Compound	Symmetry	System	Method	Result	lab value
monoclinic Y4Te2SeS4	C2/m	n-type carriers	r2SCAN+SOC	Seebeck coefficient α for a doping density of 1e+18/cm³ at 600 K -699 μV/K; Seebeck coefficient α for a doping density of 1e+19/cm³ at 600 K -501 μV/K; Seebeck coefficient α for a doping density of 1e+20/cm³ at 600 K -305 μV/K; Seebeck coefficient α for a doping density of 1e+21/cm³ at 600 K -111 μV/K	-
monoclinic Ga3Al4PAs6	Cm	-	MVS	computed largest energy gap near the Fermi level 2.152 eV; computed E_LUMO − E_HOMO 2.152 eV	-
Pnma MoO3(100) on P-4m2 AlGaAs2(100) [zincblende (110)]	-	-	r2SCAN+rVV10	ideal work of separation 0.818 J m-2; d_min (film–substrate) 1.79 Å; interface dipole 1.17 eV	-
SnSeO	P31	-	DFT (r2SCAN)	unit-cell edge length a 6.170 Å; cell length c 6.920 Å; D_calc 4.667 g/cm3; average nearest-neighbor distance 2.147 Å; shortest Sn–neighbor distance in the first coordination shell 1.961 Å; distance from tin to the furthest atom in its first coordination sphere 1.978 Å	-
orthorhombic RbLaHgSe3	Cmcm	-	DFT (r2SCAN)	r2SCAN Eg w/o SOC 1.77 eV	-
orthorhombic SrMnB2O5	Pbca	-	r2SCAN+U	strontium electric field gradient (Vzz) -6.60 ×10²¹ V/m²; asymmetry parameter of the electric field gradient at Sr 0.92; Sr NQCC (absolute value) 48.7 MHz; position of the highest-frequency peak in the strontium NQR spectrum 7.53 MHz; manganese electric field gradient (Vzz) 1.96 ×10²¹ V/m²; asymmetry parameter of the electric field gradient at Mn 0.59	-
R3m MoS2(0001) on F-43m GaAs(111)B, fit 2	-	-	r2SCAN+rVV10 with HSE06 band edges	valence band discontinuity ΔEv (positive if higher in MoS2) -0.821 eV; conduction band discontinuity ΔEc (positive if higher in MoS2) -0.716 eV	-
double perovskite Ba2NiMoO6	Fm-3m	-	DFT (PBEsol)	net magnetic moment μ 0.20 μB/atom	-
Y2GeSb	-	(001) slab, ~8 Å thick, indexed on the ordered crystal's axes, outermost Y replaced by Lu	DFT (r2SCAN)	WF 3.63 eV	-
tetragonal Ba2Mg3AuSn4	P-4m2	-	DFT (r2SCAN)	density of electronic states at εF 0.32 per eV per atom	-
EuZn5	P6/mmm	-	DFT (r2SCAN)	maximum local spin magnetic moment μ_spin within a sphere 6.77 μ_B	-
La2GeS5	P21/c	-	DFT (r2SCAN)	cell volume per atom 24.0 Å3/atom	volume 23.47 Å³/atom (diffraction)
orthorhombic Hf5Ru6Zn	Immm	-	DFT (r2SCAN)	Hf 5d partial density of states at the Fermi level per eV per Hf atom 0.30; Ru 4d partial density of states at the Fermi level per eV per Ru atom 0.33; Zn 3d partial density of states at the Fermi level per eV per Zn atom 0.024	-
tetragonal MoFe3	P4/mmm	-	DFT (r2SCAN)	λ at the reflectance dip 460 nm; dip reflectance 54 %	-
Cs3NaAg2F9	P-3m1	-	r2SCAN shifted to the HSE06 gap	n(E ⊥ c) at 589 nm 1.54; index of refraction along c at a wavelength of 589 nm 3.70	-
trigonal LaCrIrO6	P-31c	-	r2SCAN+U	average self-force constant of La 117 N/m; average self-force constant of Cr 329 N/m; average self-force constant of Ir 718 N/m; average self-force constant of O 200 N/m	-